Calculated properties

According to r2SCAN+SOC, K2Mo3O12Ti (R-3m) has a SOC-induced valence-band spin splitting of 0.00 meV, a spin-splitting parameter α of the valence band of 0.00 eV Å, a spin splitting of the conduction band of 0.00 meV and a SOC-induced spin-splitting parameter α (conduction band) of 0.00 eV Å.
According to r2SCAN, AuCa2La (Cmcm) has a net magnetization of 0.1 Bohr magnetons per atom.
According to r2SCAN, Li4BaAs2 (R-3m) has an electron effective mass of 0.44 m_0.
According to r2SCAN, F5Ge2O (C2/m) has a per-atom electron population of the occupied F(2p) states of 5.6 and an occupied F 2p band centre relative to the VBM of -3.12 eV.
At the r2SCANh level, rock-salt potassium bromide shows a V/N of 36 Å^3/atom. Experimentally, it has a volume of 35.69 Å³/atom (diffraction).
At the r2SCAN level, cubic magnesium germanide shows a calculated band gap of 0.4 eV. When it is measured, the band gap is 0.57 eV (CaF2 type, indirect, optical).
At the r2SCAN level, BaSm2PtO5 (P4/mbm) shows an electron effective mass in the ab plane of 0.76 m_0 and an effective electron mass in the c direction of 1.1 m_0.
At the HSE06 level, Au5Ba2Br10Rb13 (I4) (long dopant–dopant distance) (remark: doubtful: it includes the strain energy of another functional's geometry) shows a pair interaction energy (negative = attractive) of 0.286 eV.
According to r2SCAN+rVV10 shifted to the HSE06 gap, LuRbS4Si (Pnma) has a direct optical absorption onset E_onset at 1 μm⁻¹ of 4.13 eV, a calculated absorption onset relative to the band gap of 0.48 eV, a direct optical absorption onset E_onset at 10 μm⁻¹ of 4.63 eV, a coefficient of direct absorption for 589 nm light of 0.00 per μm and an ideal solar conversion efficiency of a 0.5 micron thick PV cell without phonon-assisted absorption of 0.0 %.
At the r2SCAN level, GaLa2Zn2 (Cmmm) shows a product of resistivity and electron mean free path along the least favourable axis of 18.0 ×10⁻¹⁶ Ω m² and a degree of transport spin polarisation of 1 %.
At the PBEsol level, 2H delafossite copper gallium oxide (+2% strain along [0001], no Poisson relaxation) shows an εs of 11.
At the G₀W₀@r2SCAN, with spin-orbit coupling where it matters, at 300 K level, B3 magnesium selenide shows a hole DOS effective mass (G0W0) of 2.02 m_0.